Simulation summary

Formula & Space group & Case & expt. & Theory & Cell volume per atom [Å³/atom] \\
\hline
Ag1 Zr3 & P6_3/mmc & - & Ag1 Zr3 (P4/mmm): volume 20.78 Å³/atom (diffraction) & r²SCAN+rVV10 & 21.2 \\
Ag2 Fe2 O5 Se2 Sr3 & I4/mmm & - & - & r2SCAN meta-GGA & 16.1 \\
Cd3 Se2 Sn1 Te2 & R3m & - & - & r²SCAN+rVV10 & 26.0 \\
Al2 As2 Ga1 P1 & I-4m2 & uniaxial [001] strain of +2% & - & PET-MAD-S 1.6 (machine-learned potential) & 22.2 \\
Mo1 Nb1 Ta2 Te8 & Imm2 & - & - & r²SCAN+rVV10 & 27.0 \\
Cd3 Hg1 S1 Te3 & P3m1 & uniaxial [11-20] strain of -1% & - & SOGGA11-X & 33.2 \\
O8 Pt3 & R-3 & - & - & TM & 10.6 \\
Ga1 Ti3 Zn2 & Cmmm & nonmagnetic calculation & - & r2SCAN meta-GGA & 15.3 \\
TiW2RuN2 & Imm2 & - & - & GGA-PBEsol & 11.6 \\
Sn2PtS3Se3 & P3m1 & - & - & HSE06+D3 & 23.2 \\
Heusler TiFe2Al & - & - & - & WC & 12.1 \\
hexagonal Laves phase Mn2Co3Ge & - & -1% equibiaxial strain in (11-20) & - & HSE06 hybrid DFT & 13.3 \\
S2 Se1 Te1 W2 & P3m1 & - & - & r²SCAN+rVV10 & 20.4 \\
C1 Sb1 Sc4 Si1 & Cmcm & - & - & r2SCAN meta-GGA & 19.9 \\
Ce3 P4 Rh4 Y1 & C2 & - & - & PET-OMat-S (machine-learned potential) & 19.2 \\
Au3 Mg2 Sn1 Sr3 & Amm2 & - & - & r2SCAN meta-GGA & 26.4 \\
Cd1 Pb4 S1 Te4 & R-3m & under an applied pressure of 2 GPa & - & CAM-B3LYP & 31.2 \\
Na2AgAl4Si2 & I4/mmm & - & - & r2SCAN meta-GGA & 19.8 \\
As1 S3 Se2 Th6 & C2/m & - & - & r2SCAN meta-GGA & 25.0 \\
As1 Cr1 P1 & C2/m & - & - & r2SCAN meta-GGA & 14.6 \\
Ge1 S1 Se1 & P2_1/c & - & - & r²SCAN+rVV10 & 25.7 \\
TaW2MnB4 & Pmm2 & - & - & r2SCAN meta-GGA & 10.2 \\
RbLi2SbBr6 & R-3 & +0.8% biaxial strain in the (0001) plane & - & HSE06 hybrid DFT & 35.3 \\
F4 Pt1 & I4_1md & uniaxial [110] strain of +0.75% & unstrained F4 Pt1 (Fdd2): volume 12.71 Å³/atom (293 K, diffraction) & BLYP & 14.0 \\